## β-Ga2O3 [C2/m], Ca on Ga's site next to interstitial Ga
HSE06 results
binding energy (positive if they attract) (Fermi level at the host's own trapped hole's level): 0.89 eV
binding energy (positive if they attract) (Fermi level at mid-gap): 1.62 eV
binding energy (positive if they attract) (Fermi level at the conduction band's bottom): 0.77 eV
binding energy (positive if they attract) (between neutral defects): 4.19 eV

## cubic CdCl3Cs
GW (G₀W₀@PBE) results
theoretical band gap: 3.53 eV
lab value: CdCl3Cs (P63/mmc): optical gap 4.75 eV (optical absorption)

## Ag2RaS4Sn [I222, no. 23], 119Sn Mössbauer spectrum
r²SCAN+rVV10 results
isomer shift against CaSnO3 or SnO2 (Sn): 1.34 mm/s
quadrupole splitting (Sn): -0.02 mm/s
field gradient Vzz (Sn): 0.27 ×10²¹ V/m²
field gradient's asymmetry (Sn): 0.17

## As2BaSc2 [I4/mmm, no. 139]
HSE06 results
volume: 27.0 Å³/atom

## As2CaSi [I-42d, no. 122]
r2SCAN results
energy above hull: 73 meV/atom
cohesive energy: 3.82 eV/atom
density: 3.75 g/cm³

## BF13Sn5 [P21/c, no. 14]
r²SCAN with spin–orbit coupling results
valence spin splitting: 0.00 meV
valence spin splitting coefficient α: 0.00 eV Å
conduction spin splitting: 0.00 meV
conduction spin splitting coefficient α: 0.00 eV Å

## CoO8P2Sr2(100) surface [P21/c, no. 14], O termination above Sr, from the bulk band edges
HSE06 results
surface ionization energy: 6.04 eV

## F6IrSr [C2/m, no. 12]
r2SCAN results
gap slope with pressure: -4.8 meV/GPa
theoretical gap slope with log volume: 0.31 eV
theoretical least direct gap slope with log volume: 0.31 eV
log moment slope with log volume: 0.04
hydrostatic bulk modulus: 65.4 GPa

## Mo3SnS7Te [P3m1], -0.5% uniaxial strain along [1-100]
optB88-vdW results
theoretical band gap: 0.00 eV

## SbPTe3 [C2/m]
LDA results
density of states within about 0.2 eV of the Fermi level: 0.089 states/eV per atom

## CO2 [Pa-3, no. 205], uniaxial strain ε = +3% along [110]
HSE06+D3 results
theoretical smallest direct gap: 8.527 eV

## Sc2Se2Te [Immm, no. 71], Sb incorporated on the Te sublattice (Sb_Te), 1/9 substitution
PET-OMat-S (machine-learned potential) results
substitution energy: 1.55 eV

## diamond-cubic Ge, substitutional Ga dopant (Ga_Ge)
DD-RSH-CAM results
transition level above valence band (0/-1): 0.01 eV
transition level below conduction band (0/-1): 0.68 eV
lab value: Ge (Fd-3m): defect level above the valence band 0.01 eV (for Ga, acceptor, substitutional, approximate value), defect level above the valence band 10.8 meV (for Ga, acceptor, ground state)

## CNTiZr [R3m, no. 160], uniaxial strain ε = -2.4% along [1-100]
LDA results
density of states within about 0.2 eV of the Fermi level: 0.311 states/eV per atom
mean Fermi velocity: 6.455 10⁵ m/s

## GeSi3 [P-4m2, no. 115], Si vacancy (V_Si), 1c site (0.5, 0.5, 0.5)
r²SCAN with HSE06 band edges results
remark: further charges may be stable
zero phonon line (electron capture at charge 0): 0.48 eV

## As2CaNi [P4/nmm, no. 129]
r2SCAN results
field gradient Vzz (Ca): -0.70 ×10²¹ V/m²
field gradient's asymmetry (Ca): 0.00
quadrupole coupling size (Ca): 0.690 MHz
highest NQR line (Ca): 0.148 MHz
field gradient Vzz (Ni): 1.77 ×10²¹ V/m²
field gradient's asymmetry (Ni): 0.00